PET-OMat-S+D3(BJ) (machine-learned potential) gives an Al2 As5 B2 Ga1(11-20) slab (R3m) (7.5 Å film) a surface energy γ of 0.8 J/m². HSE06 with spin–orbit coupling predicts that ZnS0.3125Se0.6875/Hg0.5625Mg0.4375S on GaAs(001) has a conduction-band edge of Hg0.5625Mg0.4375S above that of ZnS0.3125Se0.6875 of -1.075 eV, a valence-band edge of ZnS0.3125Se0.6875 above that of Hg0.5625Mg0.4375S of 0.378 eV, a computed energy gap of ZnS0.3125Se0.6875 of 2.455 eV and a computed energy gap of Hg0.5625Mg0.4375S of 1.757 eV. r²SCAN+rVV10 gives Ce3 Li1 Na4 Se8 (R-3m) a max. phonon frequency of 228 1/cm, a phonon band centre of 124 1/cm, a ΘD from the first moment of the phonon DOS of 238 K, a largest phonon band gap of 0 1/cm, a zero-point energy (ZPE) of 23.1 meV per atom and a cV(298 K) of 0.335 J/g·K. r2SCAN predicts that Ge1 Sc5 Te4 (I4/m) has an absorption cross section per unit volume of a small sphere in water from 400 to 700 nm of 13 μm²/μm³ and an absorption cross section per unit volume of a small sphere in water from 700 to 1350 nm of 12 μm²/μm³. r²SCAN with spin–orbit coupling gives electrons in BaSb3 (C2/m) (remark: The undoped crystal's own electrons and holes change the coefficient by 10 μV/K or more up to 10²⁰ per cm³ at 300 K, up to 10²¹ at 600 K and up to 10²¹ at 900 K, and the second set's often at heavier doping and lower temperature too. Those values, of which some even have their sign reversed, hang on the overlap, and on giving electrons and holes the same relaxation time. r2SCAN can close a real gap. HSE06 gives these bands no gap) a maximum S²σ/τ at 300 K of 4.1 ×10¹⁰ W/(m K² s), a maximum S²σ/τ at 600 K of 14 ×10¹⁰ W/(m K² s) and a maximum S²σ/τ at 900 K of 23 ×10¹⁰ W/(m K² s). r2SCAN predicts that Ag2 Cu1 Sn1 (F-43m) has a L* (CIELAB colour) of 83, an a* coordinate in CIELAB color space of -2, a colour coordinate b* of -1 and a CIELAB chroma of 2. r²SCAN+rVV10 predicts that BiInCl6 (C2) has a hull distance of 17 meV per atom, a cohesive energy per atom of 2.96 eV atom⁻¹, a calculated density of 3.88 g cm⁻³ and a ΔHf (incl. SOC) of -1.273 eV atom⁻¹. r²SCAN+SOC gives Re on the Mo site in C1 Mo1 V1 (P3m1) (16.7% Re) a DOS within ~0.4 eV of EF of 0.476 states/eV per atom. r2SCAN gives Co4 Cu1 La1 (P-6m2) an electric field gradient Vzz at La of 3.53 ×10²¹ V/m², an EFG asymmetry (La) of 0.00, an absolute value of eQV_zz/h at the lanthanum nucleus of 17.6 MHz, a maximum lanthanum nuclear quadrupole resonance (NQR) frequency of 3.76 MHz, an electric field gradient Vzz at Cu of -5.31 ×10²¹ V/m² and an EFG asymmetry (Cu) of 0.00. LDA+SOC gives O (P4_2/mnm) (at 1.5 GPa) a maximum spin magnetic moment on a single atom of 0.801 μ_B and a largest single-atom μ_orb (magnitude) of 0.001 μ_B. r2SCAN predicts that Al2 Ir3 Mo1 (P4/mmm) has an absolute value of eQV_zz/h at the aluminum nucleus of 0.590 MHz and a maximum aluminum nuclear quadrupole resonance (NQR) frequency of 0.177 MHz. r2SCAN gives C2 Er1 W1 (Pnma) a R at λ = 450 nm of 44 %, a R at λ = 550 nm of 48 %, a R at λ = 633 nm of 48 % and a R at λ = 650 nm of 49 %. r²SCAN+rVV10 predicts that La3 S2 Se1 (P-3m1) has a shear modulus of 39.8 GPa, an E of 103 GPa, a transverse contraction ratio of 0.29, a calculated density of 5.92 g cm⁻³, a K of 83.3 GPa and a Ranganathan–Ostoja-Starzewski anisotropy index of 2.9. r2SCAN predicts that Ni3Ga2S2 (R-3m) has an optical dielectric constant (real part, 633 nm) of 3.5 and an optical dielectric constant (imaginary part, 633 nm) of 14. HSE06 gives O6 Pr1 Rh1 Sr3 (R-3c) (remark: 4f levels left out) a computed direct band gap of 3.85 eV. MACE-MPA-0 (machine-learned potential) gives Ge1 O5 Sr3 (P-43m) a mean atomic volume of 17 Å³ per atom. r2SCAN gives La1 Pt1 Si1 Zn2 (Imm2) a bulk resistivity times mean free path along the axis where the product is largest of 15.9 ×10⁻¹⁶ Ω m². r2SCAN gives Ag1 Ba1 In4 Pd2 (R-3m) an Im ε_inter at ħω = 3 eV of 11 and an Im ε_inter at ħω = 5 eV of 5.0. r²SCAN+rVV10 gives H1 K1 Se1 (P2_1/m) an electron effective mass at 13° from [10−1] of 0.33 m_0, an electron mass parallel to the b-axis of 0.34 m_0 and an electron effective mass at 11° from [101] of 0.51 m_0. r²SCAN+rVV10 predicts that Ag2 Sr1 Te2 (P-3m1) has a hole effective mass mh* in the (001) plane of 0.42 m_0 and a mh* along c of 0.77 m_0. HSE06 with spin–orbit coupling gives free holes in Al14 Mg3 O24 (Cm) (remark: The holes are so heavy that they may hop rather than move in bands, which the calculation assumes) a thermopower at 600 K for a doping level of 1e+18 cm⁻³ of 745 μV/K, a thermopower at 600 K for a doping level of 1e+19 cm⁻³ of 546 μV/K, a thermopower at 600 K for a doping level of 1e+20 cm⁻³ of 347 μV/K and a thermopower at 600 K for a doping level of 1e+21 cm⁻³ of 137 μV/K. r²SCAN+rVV10 predicts that La2 Ni1 S6 Sn1 (P2_1/c) has a formation energy per atom of -1.5 eV atom⁻¹. r2SCAN predicts that cubic Ba2BiSbO6 has a mean atomic volume of 16 Å³ per atom. When it is measured, the volume is 15.79 Å³/atom (diffraction). HSE06 gives Rh1 Sb1 Ta6 (Pm-3) (1 + 1 superlattice) (remark: doubtful: it includes the strain energy of another functional's geometry) a formation energy per atom of -0.2 eV atom⁻¹. r2SCAN gives a Ge1 Zr1(100) slab (P2_13) a surface energy γ of 0.6 J/m². r2SCAN gives Al2 Co2 Y5 (Pbam) an electric field gradient Vzz at Co of -2.35 ×10²¹ V/m², an EFG asymmetry (Co) of 0.87, an absolute value of eQV_zz/h at the cobalt nucleus of 23.9 MHz, a maximum cobalt nuclear quadrupole resonance (NQR) frequency of 4.71 MHz, an electric field gradient Vzz at Al of -1.14 ×10²¹ V/m² and an EFG asymmetry (Al) of 0.44. r²SCAN with spin–orbit coupling predicts that electrons in Ba2Pd(PO4)2 (C2/m) has a thermopower at 600 K for a doping level of 1e+18 cm⁻³ of -753 μV/K, a thermopower at 600 K for a doping level of 1e+19 cm⁻³ of -554 μV/K, a thermopower at 600 K for a doping level of 1e+20 cm⁻³ of -355 μV/K and a thermopower at 600 K for a doping level of 1e+21 cm⁻³ of -147 μV/K. r2SCAN gives SrRuSbO6 (P312) (at 300 K) a frequency below which phonons contribute 50% of κL of 72 1/cm and a frequency below which phonons contribute 90% of κL of 184 1/cm. r2SCAN gives Hf1 K3 S6 U2 (C2/m) an abs(m_spin) on U (SOC) of 2.33 μ_B. r²SCAN+rVV10 predicts that Ba1 Pd2 Sn1 (P6_3/mmc) has a B0 of 62 GPa. PET-OMat-S (machine-learned potential) gives Ag3 Cu1 Nb6 (Amm2) a formation energy per atom of 0.1 eV atom⁻¹. r²SCAN with HSE06 band edges gives Nb3Se4 on AlGaAs2(110) (remark: this method failed its lab check) an n-SBH of 1.04 eV and a p-SBH of 0.70 eV.